{"compound": "Sc3C2", "space_group": "R-3c, No. 167", "method": "PET-OMat-S (machine-learned potential)", "volume [Å³/atom]": 15.3}
{"compound": "Ba12Pd6Au", "space_group": "Im-3, No. 204", "method": "r2SCAN meta-GGA", "volume [Å³/atom]": 39.3}
{"compound": "Y7Ta3O18", "space_group": "P-1, No. 2", "method": "r2SCANh", "volume [Å³/atom]": 12.7}
{"compound": "CaCoF6", "space_group": "R-3, No. 148", "method": "r2SCAN+U", "volume [Å³/atom]": 13.1}
{"compound": "Hg3SSe2", "space_group": "P3m1", "method": "PET-OMat-S (machine-learned potential)", "volume [Å³/atom]": 29.5}
{"compound": "Co3Sn2S2", "space_group": "R-3m, No. 166", "method": "HSE06+D3", "volume [Å³/atom]": 15.4, "experimental value": "volume 15.54 Å³/atom (diffraction)"}
{"compound": "CsRbHCl", "space_group": "R3m, No. 160", "method": "r2SCAN meta-GGA", "volume [Å³/atom]": 34.8}
{"compound": "Ba3CoO6", "space_group": "C2/m, No. 12", "method": "SevenNet-0 (machine-learned potential)", "volume [Å³/atom]": 16.4}
{"compound": "zinc oxide (ZnO)", "space_group": "P3m1, No. 156", "method": "r2SCAN+D3(BJ)", "volume [Å³/atom]": 11.7, "experimental value": "ZnO (P63mc): volume 11.90 Å³/atom (293 K, diffraction)"}
{"compound": "LaF2I", "space_group": "R-3m, No. 166", "method": "r2SCAN+D3(BJ)", "volume [Å³/atom]": 22.1}
{"compound": "TaTeO5", "space_group": "P1, No. 1", "method": "r2SCAN meta-GGA", "volume [Å³/atom]": 12.4}
{"compound": "Sc3RhPt2Ga3", "space_group": "P-62m, No. 189", "method": "r2SCAN meta-GGA", "volume [Å³/atom]": 17.0}
{"compound": "HoCr4Al8", "space_group": "I4/mmm, No. 139", "method": "r2SCAN meta-GGA", "volume [Å³/atom]": 16.1}
{"compound": "Ag2MgSnTe4", "space_group": "I-4", "method": "r2SCAN+rVV10", "volume [Å³/atom]": 33.0}
{"compound": "YRe4B4", "space_group": "P42/nmc", "method": "r2SCAN meta-GGA", "volume [Å³/atom]": 12.1}
{"compound": "hexagonal Rb3Bi", "method": "r2SCAN+rVV10", "volume [Å³/atom]": 50.2}
{"compound": "Sr2AuSi3", "space_group": "Pmma, No. 51", "method": "r2SCAN meta-GGA", "volume [Å³/atom]": 23.6}
{"compound": "ZrTi2MoZn2", "space_group": "Cmmm, No. 65", "system": "-3% [001] uniaxial strain", "method": "r2SCAN meta-GGA", "volume [Å³/atom]": 16.5}
{"compound": "Sr4IrZn3", "space_group": "Pmm2, No. 25", "method": "r2SCAN meta-GGA", "volume [Å³/atom]": 29.5}
{"compound": "Mg2Zn2Se3Te", "space_group": "Cm, No. 8", "method": "HSE06 hybrid DFT", "volume [Å³/atom]": 26.3}
{"compound": "Sc2SbO2", "space_group": "I4/mmm, No. 139", "method": "BEEF-vdW", "volume [Å³/atom]": 17.1}
{"compound": "Cu4AlGaS6", "space_group": "Cm, No. 8", "system": "+2.4% isotropic strain within the (001) plane", "method": "DFT (PBEsol)", "volume [Å³/atom]": 18.3}
{"compound": "SiICl2", "space_group": "P21/c", "method": "rev-vdW-DF2", "volume [Å³/atom]": 34.3}
{"compound": "Ba2AuGaN", "space_group": "P2_1/m, No. 11", "method": "r2SCAN+rVV10", "volume [Å³/atom]": 26.2}